Simulation summary

According to DFT (r2SCAN), Ru1 Te2 Ti6 (P-62m) has an ω_p of 3.14 eV, a r.m.s. Fermi speed of 2.83 ×10⁵ m/s, a figure of merit ρ_0λ of 14.9 ×10⁻¹⁶ Ω m², a minimum plasma frequency of 1.89 eV, an ω_p,max of 4.73 eV and a figure of merit ρλ along the optimal transport axis of 6.80 ×10⁻¹⁶ Ω m². According to mBEEF, Au3 Ge1 Mg3 (R-3m) has a density of states within about 0.2 eV of the Fermi energy of 0.319 states/eV per atom. At the revM11 level, Cd1 Hg4 Mg1 S6 (Cm) shows a computed min. direct gap of 5.912 eV. According to SevenNet-0 (machine-learned potential), Bi2 Pd1 Pt2 (R-3m) has an atomic volume of 22.1 Å³/atom. At the PBE0 level, Dy1 O4 V1 (I41/amd) shows a G_iso of 54.9 GPa, an E (polycrystalline average) of 146 GPa, an isotropic Poisson ratio ν of 0.328, an elastic constant C11 of 254 GPa, an elastic constant C12 of 47.5 GPa and an elastic constant C13 of 89.7 GPa. As measured, it has a C11 of 242 GPa (tetragonal I4_1/amd, 298 K, Brillouin scattering) and a C12 of 50 GPa (tetragonal I4_1/amd, 298 K, Brillouin scattering). According to DFT (r2SCAN), Al1 Cu3 Ge4 Sr2 (P-4m2) has an electrical resistivity along the a axis at 300 K of 15 μΩ cm and a c-axis resistivity at 300 K of 68 μΩ cm. According to r2SCAN+rVV10, C13H8I2O (Ccc2) has an average Bader charge of C of 0.02 e, an average Bader charge of H of 0.09 e, an average Bader charge of O of -1.18 e and an average Bader charge of I of 0.12 e. According to r2SCAN+rVV10, a cubic ZnS(100)/orthorhombic Cd2GeAs4(101) junction, fit 2 has a work of separation W_sep of 0.793 J/m^2, a minimum atom–atom distance between film and substrate of 2.47 Å and an interface dipole of 0.0963 eV. At the r2SCAN shifted to the HSE06 gap level, alpha-LiAlH4 shows an index of refraction at 46° to the a-axis for a wavelength of 589 nm of 1.69, a real part of the refractive index for E ∥ b at 589 nm of 1.71 and a refractive index at 589 nm at 23° to the c axis of 1.71. At the hybrid DFT (HSE06) level, Sm(NO3)3·6H2O (P-1) (remark: 4f levels left out) shows a computed band gap of 5.39 eV. At the HSE06+BSE level, Nb1 O7 Sr2 Ta1 (Cm) shows a lowest direct exciton binding energy of 1.792 eV, a lowest bright exciton energy of 4.296 eV and a BSE refractive index at 589 nm of 1.914. At the r2SCAN+rVV10 level, Cu2 K2 Pu1 Te4 (C2/m) shows a magnetic moment of 0.00 μ_B/atom. According to hybrid DFT (HSE06), Rb1 S3 Tl1 Zr1 (P21/m) has a computed smallest direct band-gap energy E_g,dir of 1.93 eV, a computed E_g (with SOC) of 1.92 eV and a computed lowest direct bandgap including spin-orbit interaction of 1.92 eV. At the DFT (r2SCAN) level, MgAgAuZn2 (Cmcm) shows a formation enthalpy of -0.18 eV per atom. According to DFT (r2SCAN), Ir1 Pd1 Ta1 (Cmcm) has an ω_p of 3.70 eV, a r.m.s. Fermi speed of 5.11 ×10⁵ m/s, a figure of merit ρ_0λ of 18.7 ×10⁻¹⁶ Ω m², a minimum plasma frequency of 2.59 eV, an ω_p,max of 4.58 eV and a figure of merit ρλ along the optimal transport axis of 12.3 ×10⁻¹⁶ Ω m². At the r2SCAN+U+rVV10 level, Br8 Cd2 Cs1 Mn1 (P-1) shows an effective mass of electrons at an angle of 2° to [1−10] of 1.2 m₀ and an electron effective mass m_e* at 5° from c of 16 m₀. At the GW (G0W0 from r2SCAN) level, spinel MgSc2S4 shows a computed band gap of 3.38 eV. Experimentally, it has a band gap of 3.0 eV (powder, 300 K, optical). At the r2SCAN+rVV10 with HSE06 band edges level, rhombohedral Al2O3(11-23) with a cubic RbI(100) overlayer shows a valence band lineup (RbI measured from Al2O3) of 0.993 eV and a conduction band lineup (RbI measured from Al2O3) of -2.60 eV. At the r2SCAN+U level, Co3(P2O7)2 (P21/c) shows an effective mass of electrons of 7.90 m₀. According to r2SCAN+rVV10, Rb3CmBr6 (P21/c) has an atomic volume of 38.5 Å³/atom. At the DFT (r2SCAN) level, Al1 Au8 Mn2 (C2/m) shows a g(E_F) of 0.27 per eV per atom. At the DFT (r2SCAN) level, ordered Al1.5Ga0.5SiO5 (Pnn2) shows an orientationally averaged electronic relative permittivity ε_r,∞ of 2.755 and a long-wavelength refractive index n_∞ averaged over polarisation directions of 1.660. According to DFT (r2SCAN), tetragonal LiNH2 has a Li c-axis RMS displacement at 298 K of 0.137 Å, a √⟨u_⊥c²⟩ of Li at 298 K of 0.138 Å, a N c-axis RMS displacement at 298 K of 0.128 Å, a √⟨u_⊥c²⟩ of N at 298 K of 0.125 Å, a H c-axis RMS displacement at 298 K of 0.243 Å and a √⟨u_⊥c²⟩ of H at 298 K of 0.229 Å. At the r2SCAN+rVV10 level, SiTe2 (I-42d) shows an atomic volume of 33.2 Å³/atom. At the DFT (r2SCAN) level, Pd6 Y5 (Cmmm) shows an absorptive part of the interband relative permittivity at 3 eV of 12 and an absorptive part of the interband relative permittivity at 5 eV of 6.0. According to r2SCAN+rVV10, AuBi2Sb2 (C2/m) has a magnitude of e²qQ/h at the Sb site of 90.4 MHz and a highest ν_NQR(Sb) of 27.0 MHz. At the DFT (r2SCAN) level, the (110) Ag1 Cr4 In1 Se8 surface (F-43m) (terminated by Cr over 2 Se) shows an E_surf of 0.83 J/m^2. At the DFT (r2SCAN) level, Ag2InSn2 (P-1) shows a number of electrons in occupied 4d states per Ag atom of 9.8, an E_F-referenced center of mass of the occupied Ag 4d partial DOS of -5.15 eV, a number of electrons in occupied 5s states per In atom of 1.4, an E_F-referenced center of mass of the occupied In 5s partial DOS of -5.25 eV, a number of electrons in occupied 5p states per In atom of 2.1 and an E_F-referenced center of mass of the occupied In 5p partial DOS of -3.30 eV. At the DFT (r2SCAN) level, Ni1 Pd1 Si1 (P4/nmm) shows a crystallographic density D_x of 7.79 g/cc, a cohesive energy per atom of 4.96 eV per atom and a N(E_F) of 0.413 per eV per atom. According to DFT (PBEsol), ordered Ba0.5Sr0.25Ca0.25S (P2/m) (under uniaxial strain of +2.25% in the [100] direction) has a lowest zone-centre optic mode frequency (negative when imaginary) of 67.83 cm-1. At the DFT (r2SCAN) level, BiCu2F6 (C2/m) shows a site-projected magnetic moment of Cu of 0.43 μ_B. At the DFT (r2SCAN) level, Ga1 Mg1 Zn1 Zr1 (Pmmm) shows an absorptive part of the interband relative permittivity at 3 eV of 17 and an absorptive part of the interband relative permittivity at 5 eV of 9.6.